Calculated properties

| Compound | Symmetry | System | Functional | Remark | Result | expt. |
|---|---|---|---|---|---|---|
| Cu2TlAlS4 | I-42m | - | r2SCAN | - | lowest optical phonon at the zone centre (negative if imaginary) 60.98 cm⁻¹; mean lattice thermal conductivity at 300 K 5.579 W/(m K); mean lattice thermal conductivity at 300 K with a single isotope of each element 5.605 W/(m K) | - |
| Ti2InC | P63/mmc | holes | HSE06 + SOC | - | highest power factor over relaxation time (600 K) 4.9 ×10¹⁰ W/(m K² s); highest power factor over relaxation time (900 K) 9.3 ×10¹⁰ W/(m K² s) | - |
| D022-Mn₃Ga | - | -2% [001] uniaxial strain | PBEsol | - | lowest optical phonon at the zone centre (negative if imaginary) 165.3 cm⁻¹ | - |
| Co₄(C₂O₄)(PO₄)₂·2H₂O | P2₁/c | - | r2SCAN+U+rVV10 | - | volume 9.8 Å³ per atom | volume = 10.10 Å³/atom (293 K, diffraction) |
| C13H9BrN2 | P-1 | - | r2SCAN + SOC | - | r2SCAN gap with the coupling 1.74 eV | - |
| CrFeAs2 | Pnnm | - | r2SCAN | - | states at the Fermi level 0.49 per eV per atom | - |
| Li₆NBr₃ | Ibca | H interstitial (Hᵢ), growth conditions giving the lowest defect formation energy | r2SCAN with HSE06 band edges | - | formation energy with Fermi level at valence band top (charge +1) -1.83 eV; formation energy with Fermi level at valence band top (charge -1) 3.21 eV | - |
| rubidium radium oxide RbRa₄O₅ | C2/m | - | r2SCAN | - | resistivity times mean free path along worst axis 326 ×10⁻¹⁶ Ω m²; spin polarisation of current -100 % | - |
| tetradymite-type Bi2Te2Se | R-3m | - | r2SCAN+rVV10 | - | mean Bader charge (Bi) 0.88 e; mean Bader charge (Te) -0.44 e; mean Bader charge (Se) -0.88 e | - |
| SnGeSTe | R3m | +2.4% biaxial strain in the (0001) plane, other dimensions held | GW (G0W0 from HSE06) | - | computed band gap 0.34 eV | - |
| Sr-Mg-Pd compound Sr₃Mg₄Pd₄ | Immm | - | r2SCAN | - | width of hyperbolic range 0.00 eV; mean interband ε2 from 800 to 2500 nm 35 | - |
| La6Si2AsI3 | C2/m | - | r2SCAN+rVV10 | - | resistivity times mean free path along worst axis 72.3 ×10⁻¹⁶ Ω m² | - |
| DyFeO3 | Pnma | - | r2SCAN+U and HSE06 | - | static dielectric constant 23.5 | static permittivity = 24.2 (along b, 2 K, LCR meter at 27 kHz) |
| Sc-Ni-In compound ScNi₂In | Pmma | - | r2SCAN | - | states at the Fermi level 0.76 per eV per atom | - |
| iron tungsten oxide Fe₆WO₁₂ | R3̄ | - | r2SCAN | - | bulk modulus 206 GPa | - |
| rock-salt CaO | Fm3̄m | using the r²SCAN-relaxed structure | r2SCAN with independent particles and HSE06's gap, where absorption reaches 1 per μm | by direct transitions alone, 0.42 eV above the indirect gap | computed optical gap 5.73 eV | band gap = 6.9 eV (rocksalt) |
| In4Se3S | P2/m | - | r2SCAN+D3(BJ) | - | electron effective mass 0.13 electron masses | - |
| barium indium selenide BaIn₂Se₄ | Fddd | missing In atom (v_In), Wyckoff site 32h, x = 0.09, y = 0.3, z = 0.25, growth conditions giving the lowest defect formation energy | r2SCAN+rVV10 with HSE06 band edges | - | formation energy with Fermi level at valence band top (charge +2) 0.84 eV; formation energy with Fermi level at valence band top (charge +1) 1.06 eV; formation energy with Fermi level at valence band top (charge 0) 2.56 eV; formation energy with Fermi level at valence band top (charge -1) 3.50 eV; formation energy with Fermi level at valence band top (charge -2) 5.00 eV; formation energy with Fermi level at valence band top (charge -3) 7.02 eV | - |
| barium zirconium oxide Ba₂Zr₇O₁₆ | R3̄ | n-type conduction | r2SCAN + SOC | - | highest power factor over relaxation time (300 K) 9.9 ×10¹⁰ W/(m K² s); highest power factor over relaxation time (600 K) 12 ×10¹⁰ W/(m K² s); highest power factor over relaxation time (900 K) 14 ×10¹⁰ W/(m K² s) | - |
| Ba2GeTe2Se2 | P21/m | - | HSE06 + SOC | - | undoped conductivity over relaxation time (best conducting, 900 K) 0.0014 ×10¹⁸ per Ω m s; undoped conductivity over relaxation time (second, 900 K) 0.0013 ×10¹⁸ per Ω m s; undoped conductivity over relaxation time (third, 900 K) 0.00032 ×10¹⁸ per Ω m s | - |
| Ti–ZnSe(110) interface | - | - | r2SCAN with HSE06 band edges | this method failed a lab check: a barrier's change between two contacts on one III–V crystal; this method failed a lab check: a barrier's change between two nitrides or other such compounds on Si or Ge | electron barrier 0.462 eV; hole barrier 1.83 eV | - |
| potassium scandium uranium telluride K₃Sc₂UTe₆ | C2/m | - | r2SCAN+rVV10 | - | mean Bader basin volume (K) 22.2 Å³; mean Bader basin volume (Sc) 12.3 Å³; mean Bader basin volume (U) 24.1 Å³; mean Bader basin volume (Te) 48.2 Å³ | - |
| BeZnSnPbBi₄ | I4̄ | - | PET-OMat-S (machine-learned potential) | - | lowest optical phonon at the zone centre (negative if imaginary) 31.65 cm⁻¹ | - |
| calcium copper zinc phosphide Ca₃Cu₂Zn₂P₄ | P3̄m1 | - | PET-OMAD-S (machine-learned potential) | - | elastic constant C44 40.18 GPa; Poisson's ratio (Hill average) 0.230; longitudinal speed of sound in a polycrystal 5.819 km/s; transverse speed of sound in a polycrystal 3.446 km/s; elastic Debye temperature 432.6 K | - |